{"compound": "Mn7Al12", "space_group": "P-1", "method": "DFT (r2SCAN)", "largest sphere-integrated spin magnetic moment [μB]": 3.08}
{"compound": "PtGeTe", "space_group": "Pca2_1, orthorhombic", "method": "r2SCAN shifted to the HSE06 gap", "a-axis refractive index at 589 nm": 5.35, "b-axis refractive index at 589 nm": 5.68, "refractive index for 589 nm light polarised parallel to the c-axis": 5.37}
{"compound": "GaAgOS", "space_group": "P2_1/c, monoclinic", "method": "r2SCAN shifted to the HSE06 gap", "calculated absorption onset relative to the band gap [eV]": 0.44, "direct-transition absorption onset at α = 10 × 10⁴ cm⁻¹ [eV]": 3.31, "α_direct at λ = 589 nm [per μm]": 0.098, "maximum theoretical PV efficiency for a 0.5-micrometer-thick absorber (direct absorption only) [%]": 13.2}
{"compound": "pyrochlore Os2KO6", "method": "DFT (r2SCAN)", "volume [Å3/atom]": 14.3, "lab value": "volume 14.25 Å³/atom (diffraction)"}
{"compound": "Pd3CoGe2", "space_group": "P-62m, hexagonal", "system": "compare: mixture", "method": "LDA against the same mixture relaxed again", "ΔE_LDA vs. competing-phase mixture [meV per atom]": 54}
{"compound": "V4MnRu", "space_group": "P4/mmm", "method": "DFT (r2SCAN)", "small-sphere absorption in water over the 400–700 nm range [μm²/μm³]": 8.0, "small-sphere absorption in water over the 700–1350 nm range [μm²/μm³]": 3.6}
{"compound": "OsCs2O2Br4", "space_group": "I4/mmm, tetragonal", "method": "r2SCAN+rVV10", "size of the O NMR quadrupolar coupling CQ [MHz]": 5.66, "maximum oxygen nuclear quadrupole resonance (NQR) frequency [MHz]": 1.70, "zz component of the Br electric-field-gradient tensor in its principal axis system [×10²¹ V/m²]": 44.8, "η of the EFG at Br": 0.09, "size of the Br NMR quadrupolar coupling CQ [MHz]": 335, "maximum bromine nuclear quadrupole resonance (NQR) frequency [MHz]": 168}
{"compound": "BaTe3S6", "space_group": "Cmc2_1, orthorhombic", "method": "r2SCAN with spin–orbit coupling", "spin-splitting energy ΔE (VB) [meV]": 34, "CB spin splitting [meV]": 160}